Formula & Space group & System & Method & Remark & Result \\
\hline
NH₄ZnBP₂O₈ & P-1, #2 & - & r²SCAN & - & specific isochoric heat capacity c_v at T = 298 K 0.776 J/g·K \\
barium magnesium fluoride (Ba₂Mg₃F₁₀) & C2/m, #12 & - & a hybrid's calculation of manganese's light (HSE06 ΔSCF on r²SCAN+U's structure, scaled to measurement) & - & E_em(Mn²⁺) 1.994 eV \\
cubic C(100)/RbGeI₃(100) junction & - & - & r²SCAN+rVV10 & - & shortest interfacial contact distance 2.00 angstrom \\
YScSi2O7 & C2 & at 600 K & r²SCAN & - & Λ_median of heat-carrying phonons 16 nm; median group velocity v_g of the heat carriers 3.6 km s⁻¹; median lifetime of the phonons responsible for heat conduction 3.7 ps \\
intermetallic BaCu₂Sn₂ & I4/mmm, #139 & - & r²SCAN & - & ρλ figure of merit along the worst transport axis 15.6 ×10⁻¹⁶ Ω m² \\
intermetallic Nb₄Ta₃Mo₂ & P-3m1, #164 & at p = 2 GPa & TM & doubtful & near-Fermi-level density of states (DOS, window half-width ≈ 0.2 eV) 1.017 states/eV per atom \\
thallium neodymium sulfide (TlNdS₂) & R-3m, #166 & - & r²SCAN+rVV10 & - & VB1–VB2 splitting 1.07 eV \\
intermetallic Fe₅Ir & P4/mmm, #123 & - & r²SCAN & - & incompressibility 202 GPa \\
alpha-quartz SiO₂ & - & complex formed by a N dopant on an O site and a H interstitial (N(O)–Hᵢ) & HSE06 & - & complex binding energy for E_F at the VBM (isolated defects minus complex) -0.16 eV; complex binding energy for E_F at midgap (isolated defects minus complex) 3.70 eV; complex binding energy for neutral defects (isolated defects minus complex) 5.53 eV \\
thallium lanthanum silver telluride (Tl₂LaAg₂Te₄) & C2/m, #12 & - & r²SCAN+rVV10 & - & mean atomic volume 31.1 A^3/atom \\
AgAlSe₂O₈ & P-3, #147 & - & r²SCAN & - & occupation n_4d per Ag atom 10; Ag 4d-band center vs. VBM (occupied states) -0.65 eV; occupation n_3p per Al atom 0.7; Al 3p-band center vs. VBM (occupied states) -6.29 eV; occupation n_4p per Se atom 1.4; Se 4p-band center vs. VBM (occupied states) -6.17 eV \\
terbium scandium boride (TbScB₄) & P6/mmm, #191 & - & r²SCAN & - & crystal density 6.15 g/cm^3; formation energy ΔE_cp relative to the most competing phases 22 meV/atom; total density of states (TDOS) at E_F 0.30 per eV per atom \\